## Mg3MnRh4 [Pmmm, no. 47]
r2SCAN results
atomic volume: 14 Å3/atom

## La5Pb3O [I4/mcm, no. 140]
r2SCAN results
atomic volume: 32 Å3/atom

## Co2Ni2GaSb [P-6m2]
MACE-MPA-0 (machine-learned potential) results
atomic volume: 13 Å3/atom

## Hg3PaSe2Br6 [C2/m, no. 12]
r2SCAN+rVV10 results
atomic volume: 33 Å3/atom

## MgCdTe2 [Pmc21]
PBEsol results
atomic volume: 34 Å3/atom

## TlCeCoF6 [P-31c, no. 163]
r2SCAN+U results
atomic volume: 19 Å3/atom

## Mn3Si [Pm-3n, no. 223]
r2SCAN results
remark: doubtful
atomic volume: 11 Å3/atom
expt.: Mn3Si (Fm-3m): volume = 11.67 Å³/atom (diffraction)

## PtAg3 [I4/mmm, no. 139]
r2SCAN results
atomic volume: 17 Å3/atom

## Fe7Pt6 [R-3m, no. 166]
r2SCAN results
atomic volume: 14 Å3/atom

## WTi2ZrC4 [R3m, no. 160]
PBEsol results
atomic volume: 11 Å3/atom

## SrNbNO2 [I4cm, no. 108], +1% uniaxial strain along [110]
r2SCAN0 results
atomic volume: 13 Å3/atom

## CGe7 [P3m1, no. 156]
GFN1-xTB (tight binding) results
atomic volume: 21 Å3/atom

## Ba6RhPd2Ag [R3]
r2SCAN results
atomic volume: 40 Å3/atom

## SrAsH [P21/m, no. 11]
r2SCAN results
atomic volume: 22 Å3/atom

## RbAgH2Br4 [I222, no. 23]
r2SCAN+rVV10 results
atomic volume: 27 Å3/atom

## NiFeGaO4 [Imma]
r2SCAN+U results
atomic volume: 10 Å3/atom

## ordered Si0.5Sn0.5 [P3m1, no. 156]
r2SCAN results
atomic volume: 27 Å3/atom

## In3P2As [Imm2, no. 44]
GFN1-xTB (tight binding) results
atomic volume: 27 Å3/atom

## CdBiS2Br [C2/m, no. 12]
PBEsol results
atomic volume: 24 Å3/atom
expt.: volume = 24.94 Å³/atom (293 K, diffraction)

## LaAlTiO5 [C2/c, no. 15], +3% biaxial strain in the (001) plane
r2SCAN results
atomic volume: 13 Å3/atom

## Sr2Co(SeO3)3 [P-1]
r2SCAN+U results
atomic volume: 15 Å3/atom

## TiGaSi [Cmcm, no. 63]
HISS results
atomic volume: 15 Å3/atom

## Hf2S [P-3m1, no. 164]
HSE06 results
atomic volume: 19 Å3/atom

## MgVN2 [P2/c, no. 13]
r2SCAN results
atomic volume: 9 Å3/atom

## MgZrAu [P-62m, no. 189]
r2SCAN results
atomic volume: 20 Å3/atom

## Sr2CaTaO6 [P21/c, no. 14]
r2SCAN results
atomic volume: 14 Å3/atom

## ScC3Bi4 [P3m1, no. 156]
r2SCAN+rVV10 results
atomic volume: 23 Å3/atom

## Cd6S2Se3Te [Cm], -1.6% biaxial strain in the (001) plane
PBEsol results
atomic volume: 28 Å3/atom

## Mg2ZrPt4Ge [P4/mmm, no. 123]
OFR2 results
atomic volume: 16 Å3/atom

## Sn2Sc2Te5 [P-3m1, no. 164]
r2SCAN+rVV10 results
atomic volume: 31 Å3/atom

## Tm6FeSb2 [P-62m, no. 189]
r2SCAN+rVV10 results
atomic volume: 25 Å3/atom
expt.: volume = 25.32 Å³/atom (diffraction)

## Y5Ir2In4 [Pbam]
r2SCAN results
atomic volume: 24 Å3/atom